Computed values

crystal	space group	case	measured	functional	result
hafnium tantalum tungsten boride (HfTa2W2B12)	R-3m	-	-	a learned potential, harmonic, at constant volume, without any electrons' part, on a structure that the potential relaxed and DFT didn't	MLIP harmonic CV(298 K) 262 J/(mol K)
BaPdAs	P63/mmc	-	-	r2SCAN+rVV10	energy above the ground-state hull 0.0 meV/atom; atomisation energy per atom 4.31 eV per atom; density of states at the Fermi level 0.61 per eV per atom; band-structure Sommerfeld coefficient γ_band 4.35 mJ/(mol K²); ρ_calc 6.85 g/cm³
trigonal YOF	-	-	volume 13.10 Å³/atom (diffraction), density 5.23 g/cm³ (rhombohedral, powder, X-ray density, X-ray diffraction)	r2SCAN	average atomic volume at 300 K 13.30 Å³/atom; crystal density (300 K) 5.16 g/cm³; static bulk modulus 146 GPa; inverse compressibility at 0 K 142 GPa; inverse compressibility at 300 K 138 GPa; constant-pressure heat capacity at 300 K 63.3 J/(mol K)
Hf2Rh3Sn2 intermetallic	R3m	-	-	r2SCAN	energy above the ground-state hull 0.0 meV/atom; atomisation energy per atom 5.92 eV per atom; density of states at the Fermi level 0.46 per eV per atom; band-structure Sommerfeld coefficient γ_band 7.56 mJ/(mol K²); ρ_calc 11.64 g/cm³; E_form (SOC) -0.843 eV per atom
sodium lead iron nitride (NaPb2Fe2N3)	C2/c	-	-	PBEsol+DMFT	electronic specific-heat coefficient γ 13.712 mJ/(mol K²)
NbCo2 intermetallic	P63/mmc	+1.6% biaxial strain in the (0001) plane	unstrained NbCo2 (MgCu2 type, Fd-3m): Sommerfeld coefficient 18.9 mJ/(mol K²)	PBEsol+DMFT	electronic specific-heat coefficient γ 18.291 mJ/(mol K²)
BaIrAs	P213	-	-	r2SCAN+rVV10	energy above the ground-state hull 0.0 meV/atom; atomisation energy per atom 5.21 eV per atom; density of states at the Fermi level 0.26 per eV per atom; band-structure Sommerfeld coefficient γ_band 1.83 mJ/(mol K²); ρ_calc 9.07 g/cm³; E_form (SOC) -0.895 eV per atom
CuIn3P2Te2	P-4m2	-	-	r2SCAN+rVV10	phonon contribution to the entropy (T = 50 K) 52.0 J/(mol K); phonon contribution to the entropy (T = 100 K) 122.4 J/(mol K); phonon contribution to the entropy (T = 200 K) 229.6 J/(mol K); phonon contribution to the entropy (T = 298 K) 301.6 J/(mol K); phonon contribution to the entropy (T = 600 K) 436.0 J/(mol K); phonon contribution to the entropy (T = 1000 K) 537.6 J/(mol K)